Computed values

According to r2SCAN+U, NaMoO2 (space group P63/mmc) has a volume of 11.8 Å³ per atom. At the r2SCAN with HSE06 band edges level, a Si antisite on the Se site (Si_{Se}) in olivine-type Mg2SiSe4 (position 8d, fractional coordinates 0.17, 0.52, 0.25, growth limit with the lowest E_form for this defect) (remark: further charges may be stable) shows a formation energy with Fermi level in mid gap of 3.23 eV. At the DFT (PBEsol) level, AlCoRhNi intermetallic (space group Pmmm, No. 47) shows a density of states within about 0.2 eV of the Fermi level of 1.316 states/eV per atom, a mean Fermi velocity of 2.203 10⁵ m/s, a spin polarisation near the Fermi level of -41.80 %, a shear modulus (Hill average) of 71.02 GPa, a Young's modulus (Hill average) of 190.6 GPa and a largest spin moment on one atom of 1.432 μB. At the r2SCAN meta-GGA level, SrSi2B2O8 (space group Pnma, No. 62) (evaluated at temperature T = 300 K) shows a median free path (heat carriers) of 37 nm, a median speed (heat carriers) of 3.7 km/s and a median lifetime (heat carriers) of 9.3 ps. According to r2SCAN meta-GGA, Ti3CrNi12 intermetallic (space group P4/mmm, No. 123) has a magnetisation of 0.17 T and a spin polarisation at Fermi level of 88 %. According to r2SCAN meta-GGA, N at the Se position (N_{Se}) in Cd6SSe2Te3 (space group C222, No. 21) (sublattice concentration 1/4) has a lattice constant a of 6.145 Å, a lattice constant b of 18.51 Å, a lattice constant c of 6.276 Å, a mean distance from the doped site to its 4 nearest neighbours of 2.177 Å and a change in volume per atom of -4.958 %. At the MACE-MPA-0 (machine-learned potential) level, TiCu3In2 (space group P4/mmm) shows a lowest optical phonon at the zone centre (negative if imaginary) of 60.89 cm⁻¹. At the r2SCAN meta-GGA level, the lithium barium platinum oxide Li2Ba2PtO6 (space group R-3m, No. 166) shows a volume of 13.3 Å³ per atom. At the r2SCAN+rVV10 level, NH4CH2NS2 (ammonium dithiocarbamate) (space group Cc, No. 9) shows a hole mass (at 8° from a) of 2.3 m_e, a hole mass (at 8° from the normal to the ab plane) of 5.4 m_e and a hole mass (along b) of 17 m_e. According to r2SCAN meta-GGA, the gallium rhodium molybdenum oxide GaRhMoO6 (space group P4_2nm, No. 102) has a hole mass (in the ab plane) of 2.4 m_e. At the r2SCAN meta-GGA level, Ra2ZnIrO6 (space group Fm-3m) shows a formation energy of -1.91 eV per atom. At the r2SCAN+rVV10 level, Sr2PaScBi4 intermetallic (space group P2/m, No. 10) shows a field gradient Vzz (Sc) of -0.067 ×10²¹ V/m², a field gradient's asymmetry (Sc) of 0.65, a quadrupole coupling size (Sc) of 0.358 MHz and a highest NQR line (Sc) of 0.073 MHz. According to HSE06 hybrid DFT, the bismuth aluminum iridium oxide BiAlIrO6 (space group P-31c, No. 163) has a calculated band gap of 0.64 eV. According to r2SCAN meta-GGA, M'-fergusonite holmium tantalate (evaluated at temperature T = 300 K) has a lattice thermal conductivity within one 100 nm grain (a) of 5.1 W/(m K), a lattice thermal conductivity within one 100 nm grain (b) of 3.6 W/(m K) and a lattice thermal conductivity within one 100 nm grain (c) of 5.3 W/(m K). According to DFT (PBEsol), ordered Mg0.2Zn0.8S0.6Se0.4 (space group R3m, No. 160) has a lowest optical phonon at the zone centre (negative if imaginary) of 38.95 cm⁻¹. According to r2SCAN+rVV10, CdIn4P4S (space group R3m) (at 600 K) has a lattice thermal conductivity within one 100 nm grain (a) of 5.2 W/(m K), a lattice thermal conductivity within one 100 nm grain (b) of 5.2 W/(m K) and a lattice thermal conductivity within one 100 nm grain (c) of 2.8 W/(m K). At the G0W0+BSE level, ramsdellite TiO2 (space group Pnma) (+2% biaxial strain in the (100) plane, other dimensions held) shows a binding energy of the lowest direct exciton of 0.565 eV, an energy of the lowest bright exciton of 3.554 eV and a refractive index at 589 nm with excitons of 2.493. In experiments on TiO2 (P42/mnm), the exciton binding is 0.004 eV (by wavelength-modulated optical absorption, on a single crystal). In experiments on unstrained TiO2 (phase not stated), the refractive index is 2.9 (at 488 nm, 298 K). At the r2SCAN meta-GGA level, CaPdAl3 intermetallic (space group Pnma, No. 62) shows an interband ε2 (3 eV) of 13 and an interband ε2 (5 eV) of 5.7. According to r2SCAN meta-GGA, the titanium rhodium carbide Ti3RhC2 (space group P6_3/mmc, No. 194) has a formation energy of -0.90 eV per atom. At the r2SCAN meta-GGA level, Ca5Zn2Sn5 (space group Immm) shows a field gradient Vzz (Zn) of 2.63 ×10²¹ V/m², a field gradient's asymmetry (Zn) of 0.07, a quadrupole coupling size (Zn) of 7.77 MHz and a highest NQR line (Zn) of 2.33 MHz. At the PET-MAD-S 1.6 (machine-learned potential) level, tetragonal Ru2Ge3 (at p = 12 GPa) shows a lowest optical phonon at the zone centre (negative if imaginary) of 17.25 cm⁻¹. According to PBEsol+DMFT, the iron nickel germanide FeNi6Ge (space group P4/mmm, No. 123) has a largest lasting moment of a d shell in the paramagnet of 2.566 μB and a largest instantaneous moment of a d shell of 2.781 μB. At the GAM level, La2Zn2PSbO2 (space group P4mm, No. 99) shows a lowest optical phonon at the zone centre (negative if imaginary) of 37.56 cm⁻¹. According to r2SCAN+rVV10, Cs2LiPS4 (space group P-1) has an electron density of states mass of 2.5 m_e, an effective density of conduction states at 300 K of 1e+20 per cm³, a distance to the next conduction band of 0.05 eV, a hole mass of 3.7 m_e, a hole density of states mass of 8.4 m_e and an effective density of valence states at 300 K of 6.1e+20 per cm³.